spinel Lu₂MgS₄ by GW (G0W0@r2SCAN) => calculated band gap 3.69 eV
monoclinic Ga₂O₃, In_{Ga}–Mg_{Ga} center by hybrid DFT (HSE06) (remark: shallow levels aren't counted) => q_max (most positive stable charge) 1 e, minimum stable charge -1 e
rhombohedral Br6 Ca1 Pu1 in R3̄, #148 by r2SCAN+U => V_zz at the Ca nucleus -0.076 ×10²¹ V/m², η_Q(Ca) 0.00, Ca NQCC (absolute value) 0.075 MHz, highest Ca NQR frequency 0.016 MHz, V_zz at the Br nucleus 14.8 ×10²¹ V/m², η_Q(Br) 0.33
Sc6Se5S in C2/m by DFT (r2SCAN) => imaginary part of the dielectric constant due to interband transitions at 0.5 eV 15, imaginary part of the dielectric constant due to interband transitions at 0.75 eV 64, imaginary part of the dielectric constant due to interband transitions at 1 eV 54, imaginary part of the dielectric constant due to interband transitions at 1.25 eV 29, imaginary part of the dielectric constant due to interband transitions at 1.5 eV 16, imaginary part of the dielectric constant due to interband transitions at 2 eV 6.8
CsErNb6Br18 in P-31c by r2SCAN+rVV10 => V_zz at the Cs nucleus 3.16 ×10²¹ V/m², η_Q(Cs) 0.00, Cs NQCC (absolute value) 0.262 MHz, highest Cs NQR frequency 0.056 MHz, V_zz at the Nb nucleus -2.69 ×10²¹ V/m², η_Q(Nb) 0.11
triclinic C₁₂H₁₄N₄O₆Zn in P1̄, #2 by r2SCAN+rVV10 => V/N 9.2 Å³/atom; vs experiment: volume 10.34 Å³/atom (273 K, diffraction)
SrTcO3 in Pnma by r2SCAN and HSE06 => ε_inf 6.10, ionic part of the relative permittivity 16.0, n 2.47, optical birefringence 0.009, sub-gap reflectivity R 0.180, α_el 9.30 Å³ per formula unit
4H-SiC, migration of the tin interstitial, doubly positive by hybrid DFT (HSE06) => migration energy in the (0 0 1) plane 3.56 eV
tetragonal Be15 Cu8 Ga8 In1 Te32 in P4̄, #81 by HSEsol => calculated band gap 0.00 eV
BaSnF6 in R-3, Ga on Sn's site by the study of a defect in DD-RSH-CAM (with r2SCAN's lattice and size correction) => DD-RSH-CAM acceptor transition level of the defect relative to the valence band maximum 4.61 eV, DD-RSH-CAM energy separation between the deepest defect level and the nearer of the VBM and CBM 4.61 eV
tetragonal As2 Co2 Sr1 in I4/mmm, #139 by DFT (r2SCAN) => normalized volume derivative of the magnetic moment, (V/M)(dM/dV) 2.14, bulk modulus of elasticity 73.5 GPa
W2Al3Ge in P1 by DFT (r2SCAN) => mean Bader basin volume V_Bader of W 25.2 Å3, mean Bader basin volume V_Bader of Al 7.4 Å3, mean Bader basin volume V_Bader of Ge 17.5 Å3